First-principles data

Within MACE-MPA-0 (machine-learned potential), Ba6Bi3N2 (I4/mmm) is found to have an E_f of -0.6 eV/atom.
Within r2SCAN+SOC, mobile electrons in Sr4ZrN4 (P-1) is found to have a largest ratio of power factor to scattering time at 300 K of 2.6 ×10¹⁰ W/(m K² s), a largest ratio of power factor to scattering time at 600 K of 7.1 ×10¹⁰ W/(m K² s) and a largest ratio of power factor to scattering time at 900 K of 12 ×10¹⁰ W/(m K² s).
TlGe3Br7 (C2/m) was studied in r2SCAN+rVV10, where its per-atom electron population of the occupied Tl(6s) states equals 2.0, its Tl 6s-band center vs. VBM (occupied states) equals -4.17 eV, its per-atom electron population of the occupied Tl(6p) states equals 0.8, its per-atom electron population of the occupied Ge(4s) states equals 2.0, its Ge 4s-band center vs. VBM (occupied states) equals -6.51 eV and its per-atom electron population of the occupied Ge(4p) states equals 1.6.
Within r2SCAN+rVV10, C9H7AgN2 (P21) is found to have a compression modulus of 12 GPa.
Sr4Zn3Si (Pmm2) was studied in r2SCAN, where its g(EF) equals 0.64 per eV per atom.
Na2BiInCl6 (R3) was studied in r2SCAN+rVV10, where its E_above_hull equals 75 meV atom⁻¹, its cohesive energy per atom equals 3.07 eV/atom, its density equals 3.44 g/cm^3 and its energy of formation including the spin-orbit interaction equals -1.490 eV/atom.
TiMo5Si4 (P4/mmm) was studied in LDA, where its N(E) within ~0.2 eV of EF equals 0.894 states/eV per atom.
Cu2Sb-type dimanganese antimonide was studied in HSEsol, where its E_f equals -0.2 eV/atom. Experimentally, Mn2Sb (P4/nmm) has a formation enthalpy of -7.8 kcal/mol (298 K).
Within r2SCAN+rVV10, the (10-1) face of CaY2Te2Se2 (P2/m) (outermost layer half a plane of YSe2, subsurface Te) is found to have a specific surface energy of 0.6 J m⁻².
Cs2PtF4Cl2 (I4/mmm) was studied in PET-MAD-S 1.6+D3(BJ) (machine-learned potential), where its softest optical mode frequency at q = 0 (negative if unstable) equals 50.76 1/cm.
Within r2SCAN+rVV10, P63/mmc Zr(0001) on I41/amd NbBO4(100) (remark: this method failed a lab check: work of separation) is found to have a W_sep of 3.61 J m⁻².
Within HSEsol, InGaZnO4 (R3m) is found to have a calculated smallest valence-to-conduction band gap at the same k-point of 2.841 eV. In experiments on InGaZnO4 (R-3m), the band gap is 3.27 eV (powder, optical gap).
Within r2SCAN, Mg2SnSiP4 (I-4) is found to have a V/N of 23 Å3/atom.
MnTa3S6 (P6322) was studied in r2SCAN+rVV10, where its magnetic moment per atom equals 0.4 Bohr magnetons per atom.
SrLa2Ta2N6 (I4/mmm) was studied in r2SCAN (remark: without LO-TO splitting), where its highest optical phonon frequency at Γ equals 792 1/cm.
Within HSE06, Hf2NbGa (P4/mmm) is found to have an E_f of -0.2 eV/atom.